According to r²SCAN+U, Na2SrMnV2O8 (space group P21/c) has a magnetic ordering temperature in the mean-field approximation of 9.4 K and a Curie–Weiss θ of 7.8 K.
According to DFT-r2SCAN, Ba3Rh2IrO9 (space group R-3m) has a magnetic ordering temperature in the mean-field approximation of 57 K, a Curie–Weiss θ of 57 K and an energy span of the magnon dispersion of 190 meV.
According to r²SCAN+U, SrLaMnSbO6 (space group Pc) has a magnetic ordering temperature in the mean-field approximation of 30 K and a Curie–Weiss θ of -77 K.
According to DFT-r2SCAN, Cs3Fe2S4 (space group Pnma) has a magnetic ordering temperature in the mean-field approximation of 959 K, a Curie–Weiss θ of -365 K, an energy span of the magnon dispersion of 127 meV and a max. magnon speed of 35 km/s.
At the DFT-r2SCAN level, V6Mo5Fe (space group Immm) shows a magnetic ordering temperature in the mean-field approximation of 392 K.
At the r²SCAN+U level, Na2Fe(SO4)F3 (space group P21/m) shows a magnetic ordering temperature in the mean-field approximation of 148 K and a Curie–Weiss θ of -152 K.
At the r²SCAN+U level, MnTiO3 (space group P-1) shows a magnetic ordering temperature in the mean-field approximation of 97 K, a Curie–Weiss θ of -83 K and an energy span of the magnon dispersion of 11 meV. When MnTiO3 (I, R-3) is measured, the Curie-Weiss temperature is -219 K (magnetic susceptibility). When MnTiO3 (R-3) is measured, the highest magnon energy is 10.7 meV (at 2 K, by inelastic neutron scattering).
According to DFT-r2SCAN, Sr3GaTi2O9 (space group P-3m1) has a magnetic ordering temperature in the mean-field approximation of 76 K, a Curie–Weiss θ of 76 K and an energy span of the magnon dispersion of 646 meV.